r2SCAN gives intermetallic Sc2RuAu (P4/mmm) an energy above hull of 71 meV/atom, a cohesive energy of 5.17 eV/atom, a states at Fermi level of 0.52 per eV per atom, an unenhanced Sommerfeld coefficient of 4.84 mJ/(mol K²), a density of 9.11 g/cm³ and a formation energy with spin-orbit coupling of -0.747 eV/atom.

r2SCAN+rVV10 gives sodium thallium neptunium bromide (NaTl2NpBr8) (P2/m) an energy above hull of 101 meV/atom, a cohesive energy of 3.12 eV/atom, a states at Fermi level of 0.50 per eV per atom, an unenhanced Sommerfeld coefficient of 14.3 mJ/(mol K²), a density of 5.16 g/cm³ and a formation energy with spin-orbit coupling of -1.202 eV/atom.

r2SCAN gives intermetallic Sc2FeAl8 (P4/mmm) an energy above hull of 13 meV/atom, a cohesive energy of 4.18 eV/atom, a states at Fermi level of 0.30 per eV per atom, an unenhanced Sommerfeld coefficient of 7.7 mJ/(mol K²) and a density of 3.30 g/cm³.

r2SCAN predicts that TiSiS (P4/nmm) has an energy above hull of 40 meV/atom, a cohesive energy of 5.17 eV/atom, a states at Fermi level of 0.22 per eV per atom, an unenhanced Sommerfeld coefficient of 1.56 mJ/(mol K²) and a density of 4.02 g/cm³.

r2SCAN predicts that Yb5Si3C (P6_3/mcm) has an energy above hull of 142 meV/atom, a cohesive energy of 4.01 eV/atom, a states at Fermi level of 1.32 per eV per atom, an unenhanced Sommerfeld coefficient of 28.08 mJ/(mol K²), a density of 8.28 g/cm³ and a formation energy with spin-orbit coupling of -0.538 eV/atom.

r2SCAN predicts that calcium palladium silicide (CaPd3Si2) (C2/m) has an energy above hull of 25 meV/atom, a cohesive energy of 4.74 eV/atom, a states at Fermi level of 0.40 per eV per atom, an unenhanced Sommerfeld coefficient of 5.58 mJ/(mol K²) and a density of 6.85 g/cm³.

r2SCAN gives intermetallic SrCa2Ga2 (P4/mbm) an energy above hull of 82 meV/atom, a cohesive energy of 2.69 eV/atom, a states at Fermi level of 0.60 per eV per atom, an unenhanced Sommerfeld coefficient of 7.05 mJ/(mol K²) and a density of 3.40 g/cm³.

r2SCAN predicts that Nb4GaSi (P4/mcc) has an energy above hull of 41 meV/atom, a cohesive energy of 6.03 eV/atom, a states at Fermi level of 0.65 per eV per atom, an unenhanced Sommerfeld coefficient of 9.24 mJ/(mol K²) and a density of 7.80 g/cm³.

r2SCAN predicts that intermetallic Mg3Pt2Al (Fd-3m) has an energy above hull of 0.0 meV/atom, a cohesive energy of 4.20 eV/atom, a states at Fermi level of 0.37 per eV per atom, an unenhanced Sommerfeld coefficient of 5.16 mJ/(mol K²), a density of 7.90 g/cm³ and a formation energy with spin-orbit coupling of -0.834 eV/atom.

r2SCAN gives intermetallic Sr8Zn2Ga (C2/m) an energy above hull of 50 meV/atom, a cohesive energy of 1.95 eV/atom, a states at Fermi level of 0.58 per eV per atom, an unenhanced Sommerfeld coefficient of 15.1 mJ/(mol K²) and a density of 3.42 g/cm³.

r2SCAN+rVV10 predicts that La4SbSe3 (Cmmm) has an energy above hull of 9 meV/atom, a cohesive energy of 5.56 eV/atom, a states at Fermi level of 0.49 per eV per atom, an unenhanced Sommerfeld coefficient of 9.12 mJ/(mol K²), a density of 6.37 g/cm³ and a formation energy with spin-orbit coupling of -2.081 eV/atom.

r2SCAN predicts that hafnium titanium carbide (Hf2Ti2C3) (C2/m) has an energy above hull of 13 meV/atom, a cohesive energy of 7.38 eV/atom, a states at Fermi level of 0.34 per eV per atom, an unenhanced Sommerfeld coefficient of 5.60 mJ/(mol K²), a density of 8.91 g/cm³ and a formation energy with spin-orbit coupling of -0.962 eV/atom.

r2SCAN predicts that strontium gallium silicide (Sr3Ga2Si3) (Cmcm) has an energy above hull of 91 meV/atom, a cohesive energy of 3.59 eV/atom, a states at Fermi level of 0.44 per eV per atom, an unenhanced Sommerfeld coefficient of 8.40 mJ/(mol K²) and a density of 4.04 g/cm³.

r2SCAN predicts that intermetallic TiPd6Al2 (C2/m) has an energy above hull of 76 meV/atom, a cohesive energy of 4.75 eV/atom, a states at Fermi level of 0.44 per eV per atom, an unenhanced Sommerfeld coefficient of 9.36 mJ/(mol K²) and a density of 9.25 g/cm³.

r2SCAN gives Zr2NiSiP (P6_3/mmc) an energy above hull of 18 meV/atom, a cohesive energy of 5.99 eV/atom, a states at Fermi level of 0.50 per eV per atom, an unenhanced Sommerfeld coefficient of 5.90 mJ/(mol K²) and a density of 6.01 g/cm³.

r2SCAN+rVV10 gives rubidium lanthanum chloride (RbLa2Cl8) (Cmmm) an energy above hull of 57 meV/atom, a cohesive energy of 4.28 eV/atom, a states at Fermi level of 0.04 per eV per atom, an unenhanced Sommerfeld coefficient of 1.1 mJ/(mol K²) and a density of 3.33 g/cm³.

r2SCAN gives intermetallic Pd2PtGa2 (Cmc2_1) an energy above hull of 55 meV/atom, a cohesive energy of 4.53 eV/atom, a states at Fermi level of 0.32 per eV per atom, an unenhanced Sommerfeld coefficient of 3.70 mJ/(mol K²), a density of 12.06 g/cm³ and a formation energy with spin-orbit coupling of -0.599 eV/atom.

r2SCAN gives yttrium gold germanide (YAuGe) (P6_3mc) an energy above hull of 0.0 meV/atom, a cohesive energy of 4.73 eV/atom, a states at Fermi level of 0.13 per eV per atom, an unenhanced Sommerfeld coefficient of 0.93 mJ/(mol K²), a density of 9.48 g/cm³ and a formation energy with spin-orbit coupling of -0.942 eV/atom. When it is measured, the Sommerfeld coefficient is 0.66 mJ/(mol K²) (down to 0.5 K, from the heat capacity, on a single crystal).

r2SCAN predicts that intermetallic SrCaAg4 (Imm2) has an energy above hull of 7 meV/atom, a cohesive energy of 2.84 eV/atom, a states at Fermi level of 0.36 per eV per atom, an unenhanced Sommerfeld coefficient of 5.10 mJ/(mol K²) and a density of 6.37 g/cm³.

r2SCAN gives intermetallic ZrPd8 (I4/mmm) an energy above hull of 0.0 meV/atom, a cohesive energy of 4.72 eV/atom, a states at Fermi level of 0.82 per eV per atom, an unenhanced Sommerfeld coefficient of 17.37 mJ/(mol K²) and a density of 11.28 g/cm³.

r2SCAN gives intermetallic Ba6IrAgAu2 (R3) an energy above hull of 35 meV/atom, a cohesive energy of 3.33 eV/atom, a states at Fermi level of 0.54 per eV per atom, an unenhanced Sommerfeld coefficient of 12.6 mJ/(mol K²), a density of 5.91 g/cm³ and a formation energy with spin-orbit coupling of -0.406 eV/atom.

r2SCAN gives calcium scandium selenide (Ca3ScSe4) (P4/mmm) an energy above hull of 56 meV/atom, a cohesive energy of 4.69 eV/atom, a states at Fermi level of 0.28 per eV per atom, an unenhanced Sommerfeld coefficient of 5.28 mJ/(mol K²) and a density of 4.08 g/cm³.

r2SCAN gives vanadium gallium phosphide (V6Ga2P) (P-62m) an energy above hull of 15 meV/atom, a cohesive energy of 4.60 eV/atom, a states at Fermi level of 0.57 per eV per atom, an unenhanced Sommerfeld coefficient of 12.15 mJ/(mol K²) and a density of 6.36 g/cm³.

r2SCAN predicts that AgSn2 (I4/mcm) has an energy above hull of 144 meV/atom, a cohesive energy of 2.99 eV/atom, a states at Fermi level of 0.39 per eV per atom, an unenhanced Sommerfeld coefficient of 2.76 mJ/(mol K²), a density of 8.06 g/cm³ and a formation energy with spin-orbit coupling of 0.148 eV/atom.